Task: estimate the PBEsol+DMFT result for D019 Ni$_{3}$Sn (-0.8% biaxial strain parallel to (0001)).
Answer: Sommerfeld coefficient γ 6.944 mJ/(mol K²)
In experiments on Ni3Sn (P63/mmc), the Sommerfeld coefficient is 9 mJ/(mol K²) (from the heat capacity, on a polycrystal).